Simulation summary

At the r2SCAN+rVV10 level, Cs3Pb2Cl7 (I4/mmm, no. 139) shows a mh (∥ ab) of 0.25 m₀.
According to r2SCAN, Na2CaPbF8 (Pmmm, no. 47) has an effective hole mass parallel to b of 0.93 m₀ and an a-axis hole mass mh,a of 16 m₀.
According to r2SCAN, CaFeZn2H8 (P-3, no. 147) has a mh (∥ ab) of 6.2 m₀ and a mh* (∥ c) of 12 m₀.
According to r2SCAN+rVV10, Tl2PuBr2Cl4 (C2/m, no. 12) has an effective mass of holes at 4° to the a-axis of 4.0 m₀, an effective hole mass parallel to b of 8.1 m₀ and a hole effective mass mh* at 4° from the (001) normal of 11 m₀.
According to r2SCAN+U, AlTiO3 (P1, no. 1) has a hole effective mass at 3° from the b axis of 2.2 m₀ and a hole effective mass mh* at 33° from the (001) normal of 12 m₀.
At the r2SCAN level, NaC3O3N3H3Cl (P63/mmc) shows a mh* (∥ c) of 1.1 m₀.
According to r2SCAN, PN2H (P2_12_12_1, no. 19) has a mh* (∥ c) of 0.91 m₀, an a-axis hole mass mh,a of 2.0 m₀ and an effective hole mass parallel to b of 2.0 m₀.
At the r2SCAN+rVV10 level, GeS (P6_3mc, no. 186) shows a mh (∥ ab) of 2.1 m₀ and a mh* (∥ c) of 0.20 m₀. Experiment gives GeS (orthorhombic layered, Pnma) a hole mass of 2.44 m_e (along c, 77 K, ARPES).
At the r2SCAN+rVV10 level, C3H7NS (P2_12_12_1, no. 19) shows a mh* (∥ c) of 3.1 m₀, an a-axis hole mass mh,a of 5.4 m₀ and an effective hole mass parallel to b of 24 m₀.
According to r2SCAN, K9Eu3Si12O32F2 (P-1, no. 2) has an a-axis hole mass mh,a of 32 m₀.
At the r2SCAN+rVV10 level, RbTl2HoCl6 (R3, no. 146) shows a mh (∥ ab) of 3.9 m₀ and a mh* (∥ c) of 3.9 m₀.
At the r2SCAN level, matlockite (PbClF) shows a mh (∥ ab) of 0.83 m₀ and a mh* (∥ c) of 9.7 m₀.
At the r2SCAN level, CaBiF5 (P2_1/c, no. 14) shows a hole effective mass at 3° from the c axis of 2.6 m₀, an effective hole mass parallel to b of 4.0 m₀ and a mh at 3° to the (100) plane normal of 9.3 m₀.
At the r2SCAN level, Rb2AlF5 (P4/mmm) shows a mh (∥ ab) of 24 m₀ and a mh* (∥ c) of 29 m₀.
At the r2SCAN+rVV10 level, C8H6Br2CdN4 (Cmcm, no. 63) shows a mh* (∥ c) of 0.57 m₀, an effective hole mass parallel to b of 23 m₀ and an a-axis hole mass mh,a of 30 m₀.
At the r2SCAN level, Na2AgNbS4 (I-42m, no. 121) shows a mh (∥ ab) of 0.71 m₀ and a mh* (∥ c) of 2.8 m₀.
At the r2SCAN+rVV10 level, C12H30Cl2N2NiO6 (P-1, no. 2) shows a hole effective mass at 8° from the c axis of 7.8 m₀, a hole effective mass at 13° from [1−10] of 35 m₀ and a hole effective mass at 26° from [110] of 43 m₀.
According to r2SCAN+rVV10, C22H24N2O8 (P-1, no. 2) has an effective mass of holes at 4° to the a-axis of 3.4 m₀ and a hole effective mass at 8° from the b axis of 6.0 m₀.
At the r2SCAN level, NH4Ge3O4(BO4) (P-1, no. 2) shows a hole effective mass mh* at 7° from the (001) normal of 13 m₀ and a hole effective mass at 6° from [110] of 31 m₀.
At the r2SCAN+rVV10 level, Tl2Cd(CO3)2 (R-3m, no. 166) shows a mh (∥ ab) of 1.9 m₀ and a mh* (∥ c) of 44 m₀.
According to r2SCAN+rVV10, KDySiSe4 (P2_1, no. 4) has an effective hole mass parallel to b of 0.41 m₀, an effective mass of holes at 14° to the a-axis of 4.9 m₀ and a hole effective mass mh* at 14° from the (001) normal of 7.0 m₀.
According to r2SCAN+rVV10, Na2LiSbCl6 (R3, no. 146) has a mh (∥ ab) of 8.6 m₀ and a mh* (∥ c) of 3.2 m₀.
According to r2SCAN+rVV10, C13H17ClN4O3 (P-1, no. 2) has a hole effective mass at 19° from the b axis of 2.3 m₀, an effective mass of holes at 20° to the a-axis of 5.5 m₀ and a hole effective mass perpendicular to the ab plane of 26 m₀.
At the r2SCAN level, EuLuSi4N7 (P6_3mc, no. 186) shows a mh (∥ ab) of 13 m₀ and a mh* (∥ c) of 20 m₀.
According to r2SCAN+U, Ni2HTeO6 (P1, no. 1) has a hole effective mass at 14° from [10−1] of 2.0 m₀, a hole mass 14° off the (010) normal of 5.3 m₀ and a hole effective mass at 12° from [111] of 7.8 m₀.
According to r2SCAN, Cs3Ag2CdF9 (P-3m1, no. 164) has a mh (∥ ab) of 0.95 m₀ and a mh* (∥ c) of 1.1 m₀.
At the r2SCAN+rVV10 level, Tl2LaAcSe4 (P2/m, no. 10) shows a hole effective mass perpendicular to the ab plane of 0.26 m₀, an effective hole mass parallel to b of 0.46 m₀ and an a-axis hole mass mh,a of 0.47 m₀.
At the r2SCAN level, Ra2ScO3Cl (P4/nmm, no. 129) shows a mh (∥ ab) of 1.9 m₀.
At the r2SCAN level, α-Y2NCl3 shows a mh* (∥ c) of 1.8 m₀, an effective hole mass parallel to b of 4.1 m₀ and an a-axis hole mass mh,a of 4.5 m₀.
At the r2SCAN+rVV10 level, Sb2S6O21 (P-1, no. 2) shows an effective mass of holes at 5° to the a-axis of 2.3 m₀, a hole effective mass mh* at 9° from the (001) normal of 4.4 m₀ and a hole mass 9° off the (010) normal of 17 m₀.
At the r2SCAN+rVV10 level, Na3NdTm2Te6 (C2/m, no. 12) shows an a-axis hole mass mh,a of 0.38 m₀, an effective hole mass parallel to b of 0.38 m₀ and a hole effective mass perpendicular to the ab plane of 2.4 m₀.
At the r2SCAN level, K2BaOsO5 (Immm, no. 71) shows an a-axis hole mass mh,a of 7.8 m₀, an effective hole mass parallel to b of 8.4 m₀ and a mh* (∥ c) of 40 m₀.